Calculated properties

Formula  Space group  Case  Method  Result  experiment
SnInNb6  Pm-3  -  PET-OMAD-S (machine-learned potential)  maximum zone-centre phonon frequency ω_max of the modelled cell 194.2 cm-1  -
alpha-tantalum  -  -  PBEsol  maximum zone-centre phonon frequency ω_max of the modelled cell 168.6 cm-1; ν (Hill average) 0.353; longitudinal wave velocity of the polycrystalline aggregate 4.206 km s⁻¹; speed of sound (shear waves, polycrystal) 2.006 km s⁻¹; Debye temperature ΘD from the average sound velocity 257.9 K  Poisson's ratio 0.34 (polycrystal, 295 K), longitudinal speed of sound 4.16 km/s (polycrystal), transverse speed of sound 2036 m/s (293 K), Debye temperature 240 K (calorimetric, limit at 0 K)
Ag3Pb  Pm-3m  -  TPSS  maximum zone-centre phonon frequency ω_max of the modelled cell 131.1 cm-1; mixing energy relative to Pb and Ag in the Fm-3m structure 91.13 meV per atom  -
Sr2SeSO6  Pm  1 + 1 superlattice  PBEsol  maximum zone-centre phonon frequency ω_max of the modelled cell 930.9 cm-1  -